CuHfNS in R-3m / PET-OMat-S (machine-learned potential) / shear modulus (Hill average) 51.15 GPa / Young's modulus (Hill average) 136.8 GPa / elastic constant C11 216.1 GPa / elastic constant C12 141.7 GPa / elastic constant C13 87.23 GPa / elastic constant C33 207.3 GPa
ikunolite (Bi4S3) / Boltzmann equation in r²SCAN+rVV10 (remark: without scattering by electrons; metallic, and in good metals electrons carry most of the heat; the lattice part leaves out scattering by electrons, so may be too high) / ratio of the best direction's lattice thermal conductivity to the worst's at 300 K by the Boltzmann equation in r2SCAN 3.97 / lattice thermal conductivity in r2SCAN with dispersion forces at 300 K in the worst direction 0.53 W/(m K) / mean lattice thermal conductivity at 300 K by the Boltzmann equation in r2SCAN 1.58 W/(m K)
MgBeZnTe3 in No. 156 / HISS+SOC / mean electron effective mass 0.39 m_e
Zr3TaS8 in No. 166, nanosheet, thickness of 2 layers / r²SCAN+D3(BJ)-ATM / cleavage energy 0.29 J/m2
Zr2Be2Tl in No. 65 / r2SCAN meta-GGA / states at the Fermi level per eV per atom of its element (Zr 4d) 0.78 / states at the Fermi level per eV per atom of its element (Tl 6s) 0.004 / states at the Fermi level per eV per atom of its element (Tl 6p) 0.26
NaSrSnSe in F-43m, (100) surface / r2SCAN meta-GGA / surface energy 0.19 J/m2
hexagonal GST-147 / r²SCAN+rVV10 / bulk modulus 34 GPa
Sr6PdP in No. 12 / r²SCAN+rVV10 / density 3.15 g/cm³
In2O3 in Pbcn, V on In's site, in the growth that favours it most / r²SCAN with HSE06 band edges (remark: further charges may be stable) / formation energy with Fermi level at valence band top (charge +2) -4.31 eV
Sc2InSe in P63/mmc / PET-OMat-S (machine-learned potential) / lowest optical phonon at the zone centre (negative if imaginary) 54.12 cm⁻¹
Na6GaAs3 in No. 2 / r2SCAN meta-GGA / formation energy -0.59 eV/atom
Cu2SnS3 in Cc / vdW-DF2 / lattice constant a 6.932 Å / lattice constant b 12.009 Å / lattice constant c 6.965 Å / cell angle β 109.72 degrees; vs measured: a = 6.65, b = 11.53, c = 6.66 Å (powder, on the paper's own axes)
Fm-3m Xe(111) on P-3m1 AgScSe2(10-10) / r²SCAN+rVV10 / work of separation 0.184 J/m² / shortest distance across 3.59 Å / interface dipole -0.481 eV
zinc-blende cadmium(II) sulfide in No. 216 / B3LYP / calculated band gap 2.20 eV; vs measured: band gap = 2.5 eV (cubic, 298 K)
Cd2SnSiAs4 in No. 121, T/K = 300 / r²SCAN+rVV10 / cubic forces at classical thermal displacements percent of harmonic 19 / four phonon percent of heat carrying phonons scattering 16 / tunnelling percent of conductivity 1
KYO2 in No. 194 / DFT (PBEsol) / volume 15.7 Å³/atom
Ba2CaCu2ZnO6 in No. 123, T/K = 300 / r2SCAN meta-GGA / median speed (heat carriers along the worst direction) 2.4 km/s / median lifetime (heat carriers along the worst direction) 23 ps
Co4Ir3 in No. 139 / r2SCAN meta-GGA / plasma frequency 5.35 eV / rms Fermi velocity 3.75 ×10⁵ m/s / resistivity times mean free path 7.17 ×10⁻¹⁶ Ω m² / lowest plasma frequency 2.95 eV / highest plasma frequency 6.21 eV / resistivity times mean free path along best axis 5.26 ×10⁻¹⁶ Ω m²
BaCo2(P2O7)2 in No. 2 / r²SCAN+U / elastic constant (C24) 1.5 GPa / elastic constant (C25) 2.4 GPa / elastic constant (C26) -15.4 GPa / elastic constant (C34) 4.9 GPa / elastic constant (C35) 2.3 GPa / elastic constant (C36) -5.9 GPa
AsTeCl, nanosheet / r2SCAN meta-GGA / mean distance to the nearest neighbour 2.741 Å / height between the outermost atoms 3.139 Å / lattice constant a 3.907 Å / mean distance from the As site to its 6 nearest neighbours 2.748 Å
TiPtAl in No. 194 / HSE06 hybrid DFT / density of states within about 0.2 eV of the Fermi level 0.484 states/eV per atom
ZrCoZnIn in F-43m / DFT (PBEsol) / bulk modulus 139 GPa
Sr3Cu2O5 in No. 71, (1 1 2) facet, outermost layer Cu, subsurface O, from the bulk band edges / HSE06 hybrid DFT / surface electron affinity 2.78 eV
Rb3Mn2Se4 in No. 15 / r²SCAN+rVV10 / electrons per atom (filled shells, Rb 4p) 6.0 / band centre from the Fermi level (filled shells, Rb 4p) -10.82 eV / electrons per atom (filled shells, Mn 3d) 5.3 / band centre from the Fermi level (filled shells, Mn 3d) -2.67 eV / electrons per atom (filled shells, Se 4p) 5.1 / band centre from the Fermi level (filled shells, Se 4p) -1.93 eV